Reported measurements

TiO2 (P42/mnm, in the basal plane, 296 K) | experimental | static permittivity 89.8